First-principles data

| formula | symmetry | system | lab value | method | remark | result |
|---|---|---|---|---|---|---|
| Ti2GeH | I4/mcm, no. 140 | - | - | r²SCAN | - | interband ε2 (0.5 eV) 26; interband ε2 (0.75 eV) 25; interband ε2 (1 eV) 23; interband ε2 (1.25 eV) 25; interband ε2 (1.5 eV) 24; interband ε2 (2 eV) 19 |
| Co2PdGa3 | P-3m1, no. 164 | - | - | r²SCAN | - | volume 13 Å³/atom |
| Hf2ON2 | P1 | - | - | r²SCAN | - | energy above hull 2 meV/atom; cohesive energy 7.49 eV/atom; density 10.5 g/cm³; formation energy with spin-orbit coupling -2.462 eV/atom |
| Ca6Ag5Zn | Cmmm, no. 65 | - | - | r²SCAN | - | plasma frequency 5.67 eV; rms Fermi velocity 6.35 ×10⁵ m/s; resistivity times mean free path 10.8 ×10⁻¹⁶ Ω m²; lowest plasma frequency 5.56 eV; highest plasma frequency 5.75 eV; resistivity times mean free path along best axis 10.4 ×10⁻¹⁶ Ω m² |
| Mg2AgAl2 | C2/m | - | - | r²SCAN | - | elastic constant (C46) -4.6 GPa |
| Y2PtTe | R3m, no. 160 | - | - | r²SCAN | - | resistivity times mean free path, ρλ (in the basal plane) 45.47 10⁻¹⁶ Ω m²; resistivity times mean free path, ρλ (along c) 60.66 10⁻¹⁶ Ω m² |
| Ba2GaSe4 | P21/c, no. 14 | - | band gap = 1.63 eV (UV/vis/NIR diffuse reflectance) | r²SCAN | - | calculated least direct gap 1.37 eV |
| Cu6SnMoS8 | F-43m | - | - | MACE-MPA-0 (machine-learned potential) | - | volume 20 Å³/atom |
| TiS2 | P63mc, no. 186 | freestanding sheet, 2 layers | - | LDA | - | density of states within about 0.2 eV of the Fermi level 0.204 states/eV per atom |
| ordered Ba0.5Sr0.5Cl2 | R-3m, no. 166 | - | - | r²SCAN + spin-orbit coupling | - | valence spin splitting 0.00 meV; valence spin splitting coefficient α 0.00 eV Å; conduction spin splitting 0.00 meV; conduction spin splitting coefficient α 0.00 eV Å |
| 21H-SiC | - | - | - | r²SCAN | signs depend on the cell's orientation | ions' part of the Pockels coefficient (r33) 0.65 pm/V; ions' part of the Pockels coefficient (r13) -0.26 pm/V; ions' part of the Pockels coefficient (r51) -0.25 pm/V; ions' part of the Pockels coefficient (r22) 0.05 pm/V |
| CaNiRuSi2 | I-4m2, no. 119 | - | - | r²SCAN | metallic, and in good metals electrons carry most of the heat | electronic thermal conductivity by Wiedemann Franz at 300 K 55 W/(m K); bulk over shear modulus 1.50; longitudinal sound speed 6.61 km/s; transverse sound speed 3.93 km/s; mean sound speed 4.35 km/s; Debye temperature 515 K; minimum lattice thermal conductivity 1.3 W/(m K) |
| ZnGa2VO6 | C2/c | - | - | r²SCAN+U | - | electron density of states mass 4.5 m_e; effective density of conduction states at 300 K 2.4e+20 per cm³; distance to the next conduction band of its spin 0.09 eV; distance to the conduction bottom of the other spin 0.76 eV; hole mass 5.8 m_e; hole density of states mass 6.3 m_e |
| C8H8BrN3O2S | P-1 | - | - | r²SCAN+rVV10 | - | mean electron effective mass 8.40 m_e |
| P-4m2 InGaSb2(100) [zincblende (110)] on I-42d ZnGeP2(110) | - | - | - | r²SCAN+rVV10 | - | work of separation 0.89 J/m²; shortest distance across 2.55 Å; interface dipole -0.70 eV |
| CaCr2(PO4)2 | P-1, no. 2 | - | - | r²SCAN+U | - | gap slope with pressure -28.6 meV/GPa; calculated gap slope with log volume 2.25 eV; calculated least direct gap slope with log volume 2.26 eV; log moment slope with log volume 0.10; hydrostatic bulk modulus 78.8 GPa |
| defect chalcopyrite ZnGa2Te4 | I-4, no. 82 | - | - | a fit to the RPA's screening (on r²SCAN's bands) | - | inverse range of the screening 1.15 Å⁻¹ |
| KMo2O2Cl7 | C2/c, no. 15 | - | - | r²SCAN+U+rVV10 shifted to the HSE06 gap | - | refractive index at long wavelengths 1.92; electronic permittivity 3.69; refractive index at 589 nm 1.99; birefringence at long wavelengths 0.087; birefringence at 589 nm 0.117; Abbe number 16 |
| GdZnSn2(101) slab | P4/nmm, no. 129 | 11.9 Å film | - | HSE | doubtful: it includes the strain energy of another functional's geometry | surface energy 0.9 J/m2 |
| KHgPdF6 | C2, no. 5 | - | - | r²SCAN | - | Curie Weiss temperature 0.60 K |
| largely disordered La in contact with amorphous ZrO2, with 4.5 O/nm² at the interface | - | - | - | r²SCAN with HSE06 band edges | a learned potential made the glass; doubtful | hole barrier 4.391 eV |
| TaCo3In2 | P4/mmm, no. 123 | - | - | r²SCAN | - | elastic constant (C11) 250 GPa; elastic constant (C12) 124 GPa; elastic constant (C13) 105 GPa; elastic constant (C33) 210 GPa; elastic constant (C44) 82.2 GPa; elastic constant (C66) 103 GPa |
| Li8N2Se | I41md, no. 109 | native Se interstitial (Se(i)) | - | r²SCAN with HSE06 band edges | further charges may be stable | transition level above valence band (-1/-2) 1.70 eV; transition level below conduction band (-1/-2) 1.30 eV |
| Mg2OSe | Pmmn | Se on O's site | - | r²SCAN with HSE06 band edges | - | zero phonon line (electron capture at charge +1) 3.06 eV; relaxation energy (electron capture at charge +1) 0.84 eV; mean phonon energy (electron capture at charge +1) 33 meV; lower bound on the Huang Rhys factor (electron capture at charge +1) 25.9; classical barrier to nonradiative capture (electron capture at charge +1) 1.46 eV; emission peak if radiative (electron capture at charge +1) 2.22 eV |
| AgInSnSe3 | Cmcm | - | - | r²SCAN+rVV10 | - | energy above hull 44 meV/atom; cohesive energy 3.35 eV/atom; density 6.47 g/cm³; formation energy with spin-orbit coupling -0.443 eV/atom |
| PtAl4Ge5 | P-3m1, no. 164 | - | - | r²SCAN | - | formation energy -0.3 eV/atom |
| TlVBr2F | P4/mmm, no. 123 | - | - | r²SCAN+U+rVV10 | - | nearest neighbours (V–F) 2.03 Å; nearest neighbours (V–Br) 2.68 Å; nearest neighbours (Tl–Br) 3.36 Å |
| B1 TaC | - | dilute Co impurity | - | r²SCAN | it replaces Ta; with a chemical potential of -1.38 eV for the replaced atom | heat of solution from its element 1.62 eV |
| C6H4N2O4 | P21/c, no. 14 | at 3 GPa | - | HSE06+D3 | - | calculated band gap 3.2 eV |
| Ti3Si0.214Ge0.786C2 | P63/mmc, no. 194 | configurationally random alloy | - | r²SCAN | - | mean nearest neighbour distances (Ti–Si) 2.73 Å; mean nearest neighbour distances (Ti–Ge) 2.74 Å; mean nearest neighbour distances (Si–Si) 3.03 Å; mean nearest neighbour distances (Si–Ge) 3.07 Å; mean nearest neighbour distances (Ge–Ge) 3.10 Å |
| Ga3O3(PO4) | R3m, no. 160 | (11-20) surface plane, terminated by GaO over O, from the bulk band edges | - | r²SCAN | - | surface ionization energy 8.5 eV |
| 3R-AgScO2 | - | native Ag interstitial (Ag(i)) | - | r²SCAN with HSE06 band edges | - | transition level above valence band (+1/0) 2.68 eV; transition level below conduction band (+1/0) 0.83 eV; transition level above valence band (0/-1) 2.96 eV; transition level below conduction band (0/-1) 0.55 eV |